B1 FK was studied in DFT (PBEsol), where its single-crystal elastic constant C33 equals 69.7 GPa, its single-crystal elastic constant C44 equals 13.6 GPa and its single-crystal elastic constant C66 equals 13.6 GPa. As measured, it has a C44 of 12.5 GPa (cubic, single crystal, 298 K). Mo2IrCo (P4/mmm) was studied in r2SCAN+rVV10, where its volume equals 13.7 Å^3/atom. the (130) orthorhombic BReW surface (Fmmm) was studied in DFT (r2SCAN), where its work function φ equals 4.98 eV. Within r2SCAN+rVV10, triclinic Co$_{2}$Sb$_{4}$Zn$_{3}$ (P$\bar{1}$) is found to have a volume of 18.4 Å^3/atom. triclinic C$_{20}$H$_{22}$B$_{2}$N$_{2}$O$_{14}$ (P$\bar{1}$) was studied in r2SCAN+rVV10, where its average electron effective mass equals 8.30 mₑ. Within r2SCAN+rVV10, melt-quenched amorphous Si$_{0.7}$Y$_{0.3}$O$_{x}$N$_{y}$ (N/(N+O) = 0.31) (remark: a learned potential made the glass) is found to have a phonon heat capacity C$_{v}$(100 K) in the harmonic approximation of 0.206 J/(g K), a phonon heat capacity C$_{v}$(150 K) in the harmonic approximation of 0.327 J/(g K), a phonon heat capacity C$_{v}$(200 K) in the harmonic approximation of 0.428 J/(g K), a phonon heat capacity C$_{v}$(250 K) in the harmonic approximation of 0.511 J/(g K), a phonon heat capacity C$_{v}$(300 K) in the harmonic approximation of 0.579 J/(g K) and a phonon heat capacity C$_{v}$(400 K) in the harmonic approximation of 0.679 J/(g K). rhombohedral BaNb$_{2}$O$_{11}$P$_{2}$ (R$\bar{3}$c) was studied in r2SCAN with spin–orbit coupling, where its r2SCAN gap with SOC equals 3.09 eV. In the lab, BaNb2O11P2 (R-3m) shows a band gap of 3.55 eV (powder, UV/Vis spectroscopy). Within DFT (r2SCAN), rhombohedral CeNPZn (R$\bar{3}$m) is found to have a volume of 17.2 Å^3/atom. Within DFT (r2SCAN), orthorhombic Au$_{6}$YZn$_{6}$ (Immm) is found to have a volume of 16.7 Å^3/atom. monolayer MgAl$_{2}$S$_{4}$ stacked on monolayer HfSeS was studied in r2SCAN+rVV10, where its binding energy E$_{b}$ equals 12.9 meV/Å^2, its interlayer distance d equals 3.44 angstrom and its interface dipole barrier equals -0.0703 eV. Within DFT (r2SCAN), orthorhombic B$_{2}$CoTa$_{2}$ (Immm) is found to have a density of 13.43 g/cm3, a ΔE vs. competing phases of 29 meV atom⁻¹, a cohesive energy E$_{c}$ of 7.30 eV atom⁻¹ and a density of states at the Fermi energy of 0.38 per eV per atom. Al4Sb3As (P-43m) was studied in r2SCAN+rVV10 and r2SCAN, where its largest squared electromechanical coupling factor for thickness-shear vibration equals 0.2 %, its highest e$_{31}$,f under substrate clamping equals 0.09 C/m2 and its highest figure of merit for piezoelectric energy harvesting equals 0.1 GPa. tetragonal S$_{3}$Sr (P$\bar{4}$2$_{1}$m) was studied in GW (G0W0 from r2SCAN), where its computed band gap E$_{g}$ equals 3.02 eV. Within r2SCAN+U, monoclinic CuLaO$_{6}$RuSr (Pc) is found to have a largest magnetic moment from the spin density integrated over an atomic sphere of 1.54 Bohr magnetons and a ΔE (lowest non-altermagnetic order minus lowest altermagnetic order) of -1.9 meV per magnetic atom. orthorhombic F$_{4}$H$_{2}$O$_{3}$Te$_{2}$ (Fdd2) was studied in r2SCAN with spin–orbit coupling, where its valence-band spin splitting equals 1 meV, its CB spin splitting equals 16 meV and its k-linear conduction-band spin-splitting coefficient equals 0.10 eV Å. Neutral Va$_\text{Pd}$ in orthorhombic Cu$_{2}$La$_{3}$Pd$_{3}$ (Cmcm) (Pd-rich chemical potentials) was studied in DFT (r2SCAN), where its defect formation enthalpy ΔH$_{f}$ equals 1.63 eV. orthorhombic Ag$_{6}$AuZn (Amm2) was studied in DFT (r2SCAN), where its Ag 4d partial density of states at the Fermi level per eV per Ag atom equals 0.040, its Au 5d partial density of states at the Fermi level per eV per Au atom equals 0.074 and its Zn 3d partial density of states at the Fermi level per eV per Zn atom equals 0.004. Within r2SCAN with spin–orbit coupling, triclinic C$_{26}$H$_{36}$N$_{2}$O$_{4}$ (P$\bar{1}$) is found to have a valence-band spin splitting of 0.00 meV, an α (VB spin splitting) of 0.00 eV Å, a CB spin splitting of 0.00 meV and a k-linear conduction-band spin-splitting coefficient of 0.00 eV Å. monoclinic MgMo$_{3}$O$_{12}$Pb (P2$_{1}$/c) was studied in DFT (r2SCAN), where its formation energy from the elements equals -2.01 eV atom⁻¹. orthorhombic PbPd$_{2}$ (Pnma) was studied in WC (remark: doubtful: it includes the strain energy of another functional's geometry), where its formation energy from the elements equals -0.20 eV atom⁻¹. rhombohedral Cd$_{4}$MgSTe$_{4}$ (R3m) was studied in hybrid DFT (HSE06), where its computed direct gap E$_{g}$,dir equals 1.251 eV. Within DFT (r2SCAN), tetragonal FeRh$_{9}$Ti$_{2}$ (P4/mmm) is found to have an elastic constant C$_{11}$ of 371 GPa, an elastic constant C$_{12}$ of 192 GPa, an elastic constant C$_{13}$ of 188 GPa, an elastic constant C$_{33}$ of 373 GPa, an elastic constant C$_{44}$ of 176 GPa and an elastic constant C$_{66}$ of 179 GPa. Rb2ZrF6 (P-3m1) was studied in DFT (r2SCAN), where its formation energy from the elements equals -3.68 eV atom⁻¹. Within DFT (r2SCAN), Mg6PdIn5 (Cmmm) is found to have a computed band gap E$_{g}$ of 0.00 eV. AgGaSeS (Cc) was studied in DFT (r2SCAN) (remark: signs depend on the cell's orientation), where its piezoelectric matrix element d$_{31}$ (strain-charge form) equals -0.1 pC/N, its piezoelectric matrix element d$_{32}$ (strain-charge form) equals 0.3 pC/N, its piezoelectric matrix element d$_{33}$ (strain-charge form) equals 0.7 pC/N and its piezoelectric matrix element d$_{35}$ (strain-charge form) equals 3.5 pC/N. Within r2SCAN+rVV10, monoclinic Pd$_{2}$SeTe$_{3}$ (C2/m) is found to have an absorption cross section per unit volume of a small sphere in water from 400 to 700 nm of 17 μm²/μm³ and an absorption cross section per unit volume of a small sphere in water from 700 to 1350 nm of 4.6 μm²/μm³. hexagonal CrNi$_{6}$Rh (P$\bar{6}$m2) was studied in DFT (r2SCAN), where its Cr 3d partial density of states at the Fermi level per eV per Cr atom equals 1.43, its Ni 3d partial density of states at the Fermi level per eV per Ni atom equals 0.92 and its Rh 4d partial density of states at the Fermi level per eV per Rh atom equals 0.94. monoclinic Ba$_{2}$GeSe$_{4}$ (P2$_{1}$/m) was studied in DFT (r2SCAN), where its lowest optical phonon frequency at Γ (imaginary shown as negative) equals 25.11 cm^-1. Within DFT (LDA), the (100) tetragonal Ir$_{2}$NiO$_{6}$ surface (P4$_{2}$/mnm) (4.4 Å thin film) is found to have a magnetization M of 0.12 μB per atom. Within DD-RSH-CAM, F$_\text{O}$ in trigonal BaMgO$_{8}$Si$_{2}$Sr$_{2}$ (P$\bar{3}$m1) (crystallographic site 2d, x/a = 1/3, y/b = 2/3, z/c = 1.0) is found to have a (-/+) thermodynamic transition level above the valence band edge of 6.68 eV and a (-/+) thermodynamic transition level below the conduction band edge of 1.87 eV. tetragonal CuO$_{12}$Sr$_{4}$W$_{2}$Zn (P4/m) was studied in r2SCAN+U, where its volume equals 12.4 Å^3/atom. Within r2SCAN+rVV10, the 121Sb Mössbauer spectrum of La4ScSb5 (I4/mmm) is found to have an average Mössbauer isomer shift (IS) referenced to InSb of 1.01 mm/s.